Simulation summary

HSE06 predicts that TiCu3O4 (P21/c) has an ε_inf of 5.98, a RI of 2.45, a double refraction of 0.272, a sub-bandgap reflectance of 0.176 and an electronic dipole polarizability of 13.6 Å³ per formula unit.
r2SCAN predicts that Au6NiBa2Ge (R-3m) has an optical dielectric constant (real part, 633 nm) of -1.3 and an absorptive part ε2 of the complex permittivity for 633 nm light of 14.
r2SCAN predicts that La3P2Te (Immm) has a mass density of 5.607 g cm⁻³, an average nearest-neighbour interatomic distance of 3.008 angstrom, an a of 4.344 angstrom, a b lattice parameter of 6.246 angstrom, a cell length c of 13.24 angstrom and a ⟨d⟩ from the Te site to its 6 NNs of 3.217 angstrom.
r2SCAN gives AgAl6 (R-3m) a R at λ = 450 nm of 87 %, a R at λ = 550 nm of 87 %, a R at λ = 633 nm of 86 % and a R at λ = 650 nm of 86 %.
r2SCAN gives Y4Al4O11 (P1) a r2SCAN-BTE κl ∥ a at 300 K of 9.26 W/(m·K), a κL along b at 300 K (r2SCAN, phonon BTE) of 7.57 W/(m·K), a lattice thermal conductivity along [001] at 300 K obtained by solving the BTE with r2SCAN force constants of 10.38 W/(m·K), a mean free path above which phonons carry half of the heat at 300 K (Boltzmann transport, r²SCAN) of 98.4 nm, a directionally averaged lattice thermal conductivity κl at 300 K for a monoisotopic composition (Peierls–Boltzmann equation, r2SCAN) of 9.07 W/(m·K) and a four-phonon scattering fraction for heat-carrying modes at 300 K from the Boltzmann transport equation with r2SCAN of 3.1 %.
HSE06 predicts that argutite (GeO2) has a computed bandgap energy of 3.8 eV. In the lab, GeO2 (P42/mnm) shows a band gap of 4.68 eV (rutile, 10 K, optical absorption).
r2SCAN gives chalcopyrite ZnSiAs2 a main component Vzz of the EFG tensor at As of -14.2 ×10²¹ V/m², an electric field gradient asymmetry η at the arsenic nucleus of 0.80, a magnitude of the As quadrupole coupling constant of 107 MHz and a highest nuclear quadrupole resonance frequency of arsenic of 58.9 MHz.
r2SCAN+U gives ReCrO4 (C2/m) a Fermi-level density of states g(EF) in the presence of SOC of 0.08 per eV per atom.
r2SCAN+U+rVV10 shifted to the HSE06 gap gives MnSrCl6 (C2/c) a principal refractive index at 589 nm (axis inclined 4° to c) of 2.44, a refractive index n for 589 nm light polarised nearly normal to the b–c plane of 2.61 and a nb(589 nm) of 3.03.
r2SCAN predicts that Al2B4N5Sb (R3) has an average electron effective mass of 1.22 m₀.
r2SCAN+rVV10 gives titanium trialuminide (112) (I4/mmm)/lanthanum zirconate (110) (Fd-3m) (remark: this method failed a lab check: work of separation) a W_sep of 0.847 J m⁻².
r2SCAN predicts that Rh2Co3 (Immm) has an optical dielectric constant (real part, 633 nm) of -10 and an absorptive part ε2 of the complex permittivity for 633 nm light of 31.
GFN1-xTB (tight binding) gives Ga4N3Sb (P3m1) a min. optical phonon freq. at Γ (imag. as negative) of 24.85 cm^-1.
HSE06 + spin-orbit coupling gives electrons in the conduction band of AlNaP2S6 (Fdd2) a thermoelectric power at 300 K and a carrier density of 1e+18 cm⁻³ of -523 uV/K, a thermoelectric power at 300 K and a carrier density of 1e+19 cm⁻³ of -326 uV/K, a thermoelectric power at 300 K and a carrier density of 1e+20 cm⁻³ of -143 uV/K and a thermoelectric power at 300 K and a carrier density of 1e+21 cm⁻³ of -32 uV/K.
HSE06+D3 gives CsSmGeSe4 (P212121) (remark: 4f levels left out) a computed minimum direct band gap of 2.61 eV. Experimentally, it has a band gap of 2.2 eV (orthorhombic).
r2SCAN gives Ga3Cu5 (Cmcm) an occupation n_3d per Cu atom of 9.7, a copper 3d band centre (filled states only, Fermi level at zero) of -3.81 eV, an occupation n_4s per Ga atom of 1.3, a gallium 4s band centre (filled states only, Fermi level at zero) of -7.35 eV, an occupation n_4p per Ga atom of 2.7 and a gallium 4p band centre (filled states only, Fermi level at zero) of -4.42 eV.
r2SCAN predicts that Y4Pt5Cu (C2/m) has a main component Vzz of the EFG tensor at Cu of 4.71 ×10²¹ V/m², an electric field gradient asymmetry η at the copper nucleus of 0.00, a magnitude of the Cu quadrupole coupling constant of 25.0 MHz and a highest nuclear quadrupole resonance frequency of copper of 12.5 MHz.
r2SCAN and r2SCAN+rVV10 predicts that MgSr2P2 (Cmc21) has a static εr of 14.
r2SCAN+U gives SrMg14CoO16 (Pmmm) a hull distance of 99 meV per atom and a mass density of 3.88 g cm⁻³.
r2SCAN predicts that Ba2CaB2S6 (C2/m) has a highest longitudinal-optic (LO) polar mode frequency of 888 cm^-1.
r2SCAN gives Na2H4Te2O7 (P-1) a r2SCAN band gap before spin-orbit correction of 4.17 eV.
r2SCAN+U gives PuCaCsBr6 (P-31c) a hull distance of 19 meV per atom and a mass density of 3.80 g cm⁻³.
r2SCAN+D3(BJ) gives In substituting for Cd (site 1 of 2) in MgCd2Sn3O6 (P1) (1 in 4) an a of 5.477 angstrom, a b lattice parameter of 5.584 angstrom, a cell length c of 7.718 angstrom, an average of the 4 shortest interatomic distances from the doping site of 2.191 angstrom and a relative change in mean atomic volume of 1.679 %.
r2SCAN+U gives PuInF6 (Fm-3m) a magnitude of the Pu spin magnetic moment with spin-orbit coupling of 4.24 μ_B and a total spin magnetic moment with spin-orbit coupling of 4.85 μB per formula unit.
r2SCAN+U predicts that NpF3 (P63/mmc) has a hull distance of 42 meV per atom and a mass density of 9.05 g cm⁻³. Experiment gives NpF3 (hexagonal, P-3c1) a density of 9.12 g/cm³.
r2SCAN+rVV10 with HSE06 band edges gives a P-site vacancy (V(P)) in Sn2Ba3P4 (P21/c) (site 4e at 0.07 0.68 0.2, in the growth that favours it most) (remark: further charges may be stable) a ΔEf(q = +2) with the Fermi energy at the VBM of 0.14 eV, a ΔEf(q = +1) with the Fermi energy at the VBM of -0.05 eV and a ΔEf(q = 0) with the Fermi energy at the VBM of 1.27 eV.
r2SCAN predicts that InAu3Mg2Y3 (Amm2) has a C44 of 32.6 GPa, a C55 of 49.0 GPa and a C66 of 45.8 GPa.
r2SCAN+rVV10 predicts that LiKCsCl3 (Cmcm) has a hull distance of 36 meV per atom, an atomisation energy per atom of 3.43 eV/atom and a mass density of 2.57 g cm⁻³.
r2SCAN+U gives Sn2MnRa3O9 (P-3m1) a me* (DOS) of 0.60 m₀, an effective conduction band density of states (300 K) of 1.2e+19 cm^-3, a separation between the lowest conduction band and the next one of the same spin of 0.54 eV, an effective mass (holes) of 3.0 m₀, a mdh* of 10 m₀ and a VB effective density of states at 300 K of 8e+20 cm^-3.
r2SCAN+U predicts that SnVO2 (C2/m) has a mass density of 6.14 g cm⁻³.
r2SCAN+rVV10 predicts that C13H17ClN4O4 (P21) has a splitting of the top two valence bands of 0.00 eV.
r2SCAN+rVV10 predicts that ZnICl (Cmmm) has a splitting of the top two valence bands of 0.18 eV.